Calculated properties

[DFT-PBE] MnTiF6 [R-3, No. 148]: volumetric mass density = 2.86 g/cc, formation energy ΔEcp relative to the most competing phases = -67 meV per atom, cohesive energy = 5.06 eV per atom; vs measured: MnTiF6 (VF3 type, R-3c): density = 3.09 g/cm³ (powder, X-ray density)
[at 0 K, r2SCAN] CaHfO3 [R3c, No. 161]: largest component of the clamped Pockels tensor = 6.92 pm/V, clamped n³r along the optimal direction = 53.4 pm/V, max. n³r^S/ε (ε parallel to the field) = 2.42 pm/V
[DFT (r2SCAN)] Sr2SnTe3 [Imm2, No. 44]: mean atomic volume = 36.5 Å3/atom
[DFT-PBE] MgZn2W3O12 [R3m, No. 160]: calculated bandgap energy = 5.00 eV
[r2SCAN+D4] HfSbTe [P4/nmm, No. 129]: mean atomic volume = 24.9 Å3/atom
[DFT (r2SCAN)] SrPd3Be [Pm-3m]: mean atomic volume = 17.3 Å3/atom
[DFT (r2SCAN)] Li2CuMn3O8 [Cm, No. 8] (remark: the magnetic order is undecided): maximum atomic magnetic moment μ_max = 2.49 μ_B, magnetization = 0.69 T, absolute spin polarisation at the Fermi level = 100 %, energy of the lowest non-ferromagnetic order relative to the ferromagnetic state = 1 meV per magnetic atom
[hybrid DFT (HSE06)] Ba3Er4O9 [P3, No. 143] (remark: 4f levels left out): calculated bandgap energy = 4.93 eV
[hybrid DFT (HSE06)] Zn2Si2O3(BO3)2 [P21]: calculated minimum direct band gap = 6.00 eV
[DFT-PBE] PbSb2O6 [P-31m]: shear modulus G = 43 GPa, tensile modulus = 111 GPa
[r2SCAN+rVV10] Si5H4 [Imma, No. 74]: volumetric mass density = 1.72 g/cc, formation energy ΔEcp relative to the most competing phases = 39 meV per atom, cohesive energy = 3.68 eV per atom
[DFT (r2SCAN)] BiBr3 [C2/m, No. 12]: high-frequency dielectric constant ε∞ (r2SCAN) = 4.59
[r2SCAN+rVV10] K2CaHg [Pbcm, No. 57]: E_f = -0.20 eV per atom
[r2SCAN+rVV10] Cs2Na2ZrTe4 [C222, No. 21]: volumetric mass density = 3.95 g/cc, formation energy ΔEcp relative to the most competing phases = 32 meV per atom, cohesive energy = 3.39 eV per atom
[DFT-PBE] perovskite LaTmO3: volumetric mass density = 7.88 g/cc, formation energy ΔEcp relative to the most competing phases = 20 meV per atom
[DFT-PBEsol] HfGa2 [P6/mmm, No. 191]: calculated bandgap energy = 0.00 eV
[r2SCAN+rVV10] LiZrBi [P4/nmm, No. 129]: volumetric mass density = 6.99 g/cc, cohesive energy = 3.77 eV per atom
[r2SCAN+rVV10] Rb2CO3 [P2_1/c, No. 14]: net spin moment = 0.00 μ_B/atom
[DFT (r2SCAN)] UOsB4 [Cmmm]: maximum atomic magnetic moment μ_max = 1.52 μ_B, magnetization = 0.00 T, absolute spin polarisation at the Fermi level = 0.0 %, energy of the lowest non-ferromagnetic order relative to the ferromagnetic state = -8 meV per magnetic atom
[DFT (r2SCAN)] NbCoB2 [Pnma, No. 62]: mean atomic volume = 9.6 Å3/atom; vs measured: volume = 9.72 Å³/atom (diffraction)
[r2SCAN+rVV10] LiBa2Sb [Fm-3m, No. 225]: volumetric mass density = 4.54 g/cc, formation energy ΔEcp relative to the most competing phases = 153 meV per atom, cohesive energy = 2.92 eV per atom, N(EF) = 0.38 per eV per atom
[PET-OMAD-S (machine-learned potential)] Os [P6_3/mmc, No. 194]: mean atomic volume = 13.9 Å3/atom; vs measured: volume = 13.98 Å³/atom (diffraction)
[r2SCAN+rVV10] LiMnS2 [Pnnm, No. 58]: E_f = -1.18 eV per atom
[DFT (r2SCAN)] TlFe(SO4)2 [C2/m, No. 12]: volumetric mass density = 4.31 g/cc, cohesive energy = 4.44 eV per atom
[r2SCAN+rVV10 with independent particles and HSE06's gap, where absorption reaches 1 per μm] GaSbO4 [Cmmm, No. 65] (remark: 0.74 eV above the gap): E(α = 1 μm⁻¹) = 3.86 eV
[DFT (r2SCAN)] TiOsP [Pnma]: volumetric mass density = 10.74 g/cc, formation energy ΔEcp relative to the most competing phases = -57 meV per atom, cohesive energy = 6.33 eV per atom, N(EF) = 0.60 per eV per atom
[DFT (r2SCAN)] CsNaAc2O4 [P3m1, No. 156]: low-frequency dielectric constant = 20.3
[DFT (r2SCAN)] L21 Fe2TiGe: volumetric mass density = 8.18 g/cc, cohesive energy = 4.76 eV per atom
[r2SCAN+D4] AsTeI [P3m1]: volumetric mass density = 5.65 g/cc
[r2SCAN+U] LaCoAlCmO6 [R3, No. 146]: volumetric mass density = 8.72 g/cc, formation energy ΔEcp relative to the most competing phases = 23 meV per atom
[hybrid DFT (HSE06)] TlSbTe2 [R-3m, No. 166]: calculated minimum direct band gap = 0.47 eV
[SCAN] antifluorite Mg2Ge: mean atomic volume = 21.4 Å3/atom